Computed values

With MACE-MPA-0 (machine-learned potential), we obtain for tetragonal Pt4GaSn (P4/mmm, #123) a lowest zone-centre optic mode frequency (negative when imaginary) of 67.56 cm⁻¹. With r2SCAN, we obtain for orthorhombic ZrCo5NiGe6 (Cmm2, #35) (under biaxial strain of +1% in the (010) plane) an average volume per atom of 13 A^3/atom. With r2SCAN, we obtain for Ca4GeSi (R-3m) an energy above the convex hull of 0.0 meV/atom, a cohesive energy E_c of 3.45 eV atom⁻¹ and a density of 2.35 g/cm³. Experiment gives ThO2 (Fm-3m) a cohesive energy of 8.022 eV per atom (heats of formation), a density of 10 g/cm³ (fluorite, theoretical density) and a formation enthalpy of -1226.4 kJ/mol (fluorite, 298 K, combustion calorimetry). Calculations on cubic ThO2 (Fm-3m, #225) with r2SCAN yield an energy above the convex hull of 0.0 meV/atom, a cohesive energy E_c of 8.07 eV atom⁻¹, a density of 9.98 g/cm³ and a formation enthalpy with spin-orbit coupling of -4.192 eV atom⁻¹. In the lab, InSe (P63/mmc) shows a band gap of 1.28 eV. Calculations on β-InSe with MGGAC yield a calculated largest energy gap near the Fermi level of 1.663 eV and a calculated HOMO-LUMO energy gap ΔE_HL of 1.663 eV. With HSE06 with spin–orbit coupling, we obtain for p-type transport in tetragonal Ga2GeS (I-42d, #122) a Seebeck coefficient at 900 K and a carrier concentration of 1e+18 cm⁻³ of 772 μV/K, a Seebeck coefficient at 900 K and a carrier concentration of 1e+19 cm⁻³ of 573 μV/K, a Seebeck coefficient at 900 K and a carrier concentration of 1e+20 cm⁻³ of 376 μV/K and a Seebeck coefficient at 900 K and a carrier concentration of 1e+21 cm⁻³ of 186 μV/K. Calculations on C14 Laves phase HoRe2 with r2SCAN yield a phonon cut-off frequency ν_max of 222 cm⁻¹, an average phonon frequency ⟨ω⟩ of 127 cm⁻¹, a first-moment Debye temperature of 244 K, a largest gap in the vibrational density of states (VDOS) of 0 cm⁻¹, a zero-point vibrational energy of 23.6 meV/atom and a gravimetric heat capacity at constant volume (298 K) of 0.135 J/(g K). Calculations on monoclinic Ir3Cu (C2/m, #12) with r2SCAN yield a V_zz at the Cu nucleus of -0.86 ×10²¹ V/m², an absolute value of eQV_zz/h at the copper nucleus of 4.57 MHz and a Cu NQR frequency ν_NQR (highest line) of 2.29 MHz.